We ran DFT (r2SCAN) on Ag2NaPO4 [No. 121] and found that its volume is 13 Å³/atom.
When Ta2WCB2 [Amm2] is calculated with PET-MAD-S 1.6 (machine-learned potential) (remark: doubtful: it relaxed to a cell whose proportions differ from the given one's by over 8%), the volume is 12 Å³/atom.
When Ca2NH (Fd-3m) is measured, the volume is 16.28 Å³/atom (293 K, diffraction). We ran B3PW91 on Ca2NH [No. 164] and found that its volume is 16 Å³/atom.
We ran DFT-PBEsol on SnPbLi2O4 [No. 187] and found that its volume is 14 Å³/atom.
When a random alloy of Bi4Ge0.2Sn0.8Te7 [P-3m1] is calculated with r2SCAN+rVV10, the volume is 34 Å³/atom.
Experimentally, ZrTe (P-6m2) has a volume of 23.68 Å³/atom (diffraction). We ran DFT (r2SCAN) on ZrTe [No. 129] and found that its volume is 26 Å³/atom.
Experimentally, BeKPO4 (Pna21) has a volume of 12.51 Å³/atom (diffraction). When BeKPO4 [No. 33] is calculated with DFT (r2SCAN), the volume is 12 Å³/atom.
When Cu5Pt [No. 10] is calculated with EAM (force field), the volume is 12 Å³/atom.
We ran DFT (r2SCAN) on Ca4AsSeSCl [No. 119] (-0.5% uniaxial strain along [100]) and found that its volume is 25 Å³/atom.
As measured, unstrained CdS (F-43m) has a volume of 24.81 Å³/atom (diffraction). When rock-salt CdS (+2% biaxial strain in the (111) plane) is calculated with TM, the volume is 20 Å³/atom.
We ran DFT-PBEsol on VMoWSi3C6 [P3m1] (1 + 1 superlattice) and found that its volume is 11 Å³/atom.
When CuAg2SrCl6 [No. 1] is calculated with r2SCAN+rVV10, the volume is 24 Å³/atom.